formula, symmetry, system, theory, remark, result, measured
amorphous Mo72B28, -, -, r²SCAN, a learned potential made the glass, 300 K resistivity by the Kubo-Greenwood (KG) method 141 μΩ cm, -
I4/mmm Cs2HgO2(001) on Pm-3m SrZrO3(100), -, -, r2SCAN+rVV10 with HSE06 band edges, -, valence band step from SrZrO3 to Cs2HgO2 -1.13 eV; conduction band step from SrZrO3 to Cs2HgO2 -2.57 eV, -
LuTi3N4, P63/mmc, -, MACE-MPA-0 (machine-learned potential), -, shear modulus (VRH average) 164.6 GPa; aggregate Young's modulus Y (VRH) 405.5 GPa; elastic tensor component C11 454.0 GPa; elastic tensor component C12 144.0 GPa; elastic tensor component C13 141.1 GPa; elastic tensor component C33 508.1 GPa, -
Fe4LaSrSi4, "P4/mmm, no. 123", -, r²SCAN, -, bulk elastic modulus 77 GPa, -
Zr3HfO8, "I-42m, no. 121", positive charge carriers (holes), HSE06 with spin–orbit coupling, -, highest power factor normalised by the relaxation time at 300 K 51 ×10¹⁰ W/(m K² s); highest power factor normalised by the relaxation time at 600 K 87 ×10¹⁰ W/(m K² s); highest power factor normalised by the relaxation time at 900 K 100 ×10¹⁰ W/(m K² s), -
Cu5Te6, "C2/m, no. 12", -, r²SCAN, -, hyperbolic bandwidth 0.00 eV; avg. Im ε_inter for λ from 800 to 2500 nm 52, -
"platinum silicide/silicon(110) stack, with interfacial O", -, -, r2SCAN with HSE06 band edges, this method failed its lab check, Schottky barrier height for electrons 0.70 eV; Schottky barrier height for holes 0.42 eV, -
"amorphous cobalt-niobium-silicon alloy (68 at.% Co, 16 at.% Nb and 16 at.% Si)", -, -, r²SCAN, a learned potential made the glass; this method failed its lab check, phonon contribution to the thermal conductivity at 300 K 0.82 W/m·K, -
VCe3O6, "R-3, no. 148", -, r2SCAN+U, -, V/N 15 A^3/atom, -
CrN, Pmmn, -, r²SCAN, -, logarithmic volume derivative of the magnetic moment 1.41; modulus of hydrostatic compression 139 GPa, CrN (Pnma): bulk modulus 243 GPa (zero-pressure modulus from compression)
AlMgON, "Pca21, no. 29", -, r²SCAN, -, root-mean-square displacement of oxygen atoms along a at 298 K 0.070 Å; r.m.s. amplitude of vibration of oxygen parallel to the b axis at 298 K 0.064 Å; root-mean-square displacement of oxygen along the c axis at 298 K 0.075 Å; root-mean-square displacement of nitrogen atoms along a at 298 K 0.062 Å; r.m.s. amplitude of vibration of nitrogen parallel to the b axis at 298 K 0.068 Å; root-mean-square displacement of nitrogen along the c axis at 298 K 0.062 Å, -
Al3MnHf3Si2, "P-62m, no. 189", -, r²SCAN, -, bulk elastic modulus 136 GPa, -
Ga2MnZr, "P4/mmm, no. 123", -, r²SCAN, -, principal EFG component Vzz at the Zr site 2.44 ×10²¹ V/m²; Zr quadrupolar asymmetry parameter ηQ 0.37; magnitude of e²qQ/h at the Zr site 10.4 MHz; highest ν_NQR(Zr) 3.04 MHz; principal EFG component Vzz at the Mn site 5.78 ×10²¹ V/m²; Mn quadrupolar asymmetry parameter ηQ 0.10, -
WCuO4, "P-1, no. 2", -, r2SCAN+U, -, energy above hull (E_hull) 47 meV per atom; volumetric mass density 7.09 g/cc, density 7.5 g/cm³ (298 K)
AuNdAs2, "Pnma, no. 62", -, r²SCAN, -, "free-carrier plasma frequency 2.29 eV; r.m.s. Fermi speed 6.29 ×10⁵ m/s; ρλ 62.5 ×10⁻¹⁶ Ω m²; minimum plasma energy ħω_p 1.03 eV; ωp,max 3.22 eV; product of bulk resistivity and mean free path (ρ0λ) along the optimal axis 34.3 ×10⁻¹⁶ Ω m²", -
Li2Ca2US6, C2/m, -, HSE, -, theoretical smallest direct gap 2.37 eV; theoretical energy gap including spin-orbit interaction 2.24 eV; theoretical smallest direct gap including spin–orbit coupling (SOC) 2.25 eV, -
Os2Rb3CsO8, "P-3m1, no. 164", -, r²SCAN, -, principal EFG component Vzz at the Cs site -18.4 ×10²¹ V/m²; Cs quadrupolar asymmetry parameter ηQ 0.01; magnitude of e²qQ/h at the Cs site 1.53 MHz; highest ν_NQR(Cs) 0.327 MHz, -
Na3As, "P63/mmc, no. 194", -, PET-OMAD-S (machine-learned potential), -, shear modulus (VRH average) 13.92 GPa; aggregate Young's modulus Y (VRH) 34.62 GPa; elastic tensor component C11 45.89 GPa; elastic tensor component C12 17.49 GPa; elastic tensor component C13 5.91 GPa; elastic tensor component C33 52.44 GPa, -
Pd2CaAs2, "I4/mmm, no. 139", "(101) face, terminated by Pd over As and, on the other side, terminated by Ca over Pd", r²SCAN, -, average surface energy 0.83 J/m2; tensile surface stress averaged over both faces and all in-plane directions 0.7 N/m, -
BiMg5Sc6, "Cmmm, no. 65", -, r²SCAN, -, DOS at EF with SOC 0.75 per eV per atom, -
La2Ni9Al16, Immm, -, r²SCAN, -, "absorption cross section per particle volume (C_abs/V) for a small sphere immersed in water, 400 to 700 nm 14 μm²/μm³; absorption cross section per particle volume (C_abs/V) for a small sphere immersed in water, 700 to 1350 nm 5.9 μm²/μm³", -
YSeF, "P63mc, no. 186", -, GGA-PBEsol, without LO-TO splitting, ω_max(Γ) 297 1/cm, -
Pt6InAs, P4/mmm, -, r²SCAN, -, bulk elastic modulus 217 GPa, -
GaAg2BTe2Se2, "C2, no. 5", -, r²SCAN, -, formation energy -0.2 eV atom⁻¹, -